At the r2SCAN level, Ho6TlGa2 intermetallic in Immm shows an incompressibility of 59 GPa. According to r2SCAN+rVV10, TiGeSe3 in P-1 has an incompressibility of 36 GPa. At the r2SCAN level, Pr5Ni6In11 intermetallic in Cmmm shows an incompressibility of 83 GPa. At the r2SCAN+U level, chromium tin iridium oxide (CrSnIrO6) in P42nm shows an incompressibility of 229 GPa. At the r2SCAN+U level, V5O4(BO3)2 in P21212 shows an incompressibility of 150 GPa. At the LDA level, MgHg2ZnTe4 in P-4m2 shows an incompressibility of 46 GPa. Experimentally, Sr(NO3)2 (Pa-3) has a bulk modulus of 33.7 GPa (at 293 K). According to vdW-DF3-opt2, Sr(NO3)2 in Pa-3 has an incompressibility of 38 GPa. At the r2SCAN level, rubidium gold oxide (RbAuO) in I4/mmm shows an incompressibility of 31 GPa. According to PET-OMat-S (machine-learned potential), Ba2AlGeP in P21/m has an incompressibility of 27 GPa. According to r2SCAN+rVV10, platinum tin selenide (PtSn5Se4) in I4/mmm has an incompressibility of 62 GPa. According to PET-OMat-S (machine-learned potential), TaNiAl intermetallic in Imma has an incompressibility of 184 GPa. According to r2SCAN, CaCo4Sn4Ge2 in I-42m has an incompressibility of 115 GPa. At the PET-MAD-S 1.6 (machine-learned potential) level, Hf3ZrC3N in Amm2 shows an incompressibility of 219 GPa. According to r2SCAN+rVV10, CrNbSe4S in P21/m has an incompressibility of 42 GPa. At the PBEsol level, Heusler VCo2Si shows an incompressibility of 239 GPa. According to r2SCAN+rVV10, Tl3OBr in P63/mmc has an incompressibility of 29 GPa. According to PBEsol, ZrV5Ga2N2 in Amm2 has an incompressibility of 181 GPa. At the PBEsol level, NaCd2InSe2S2 in Fmm2 shows an incompressibility of 43 GPa. According to r2SCAN, BaAg2Al2 intermetallic in I4/mmm has an incompressibility of 49 GPa. At the r2SCAN level, manganese gold nitride (Mn3AuN) in Pm-3m shows an incompressibility of 152 GPa. According to r2SCAN+rVV10, sodium thallium lanthanum selenide (Na3TlLa4Se8) in R-3m has an incompressibility of 38 GPa. According to r2SCAN, hafnium platinum indium antimonide (Hf2Pt2InSb) in I-42d has an incompressibility of 149 GPa. According to r2SCAN+rVV10, lanthanum indium telluride (La2InTe) in Cmcm has an incompressibility of 56 GPa. At the r2SCAN+U level, ScVO(PO4) in C2/c shows an incompressibility of 160 GPa.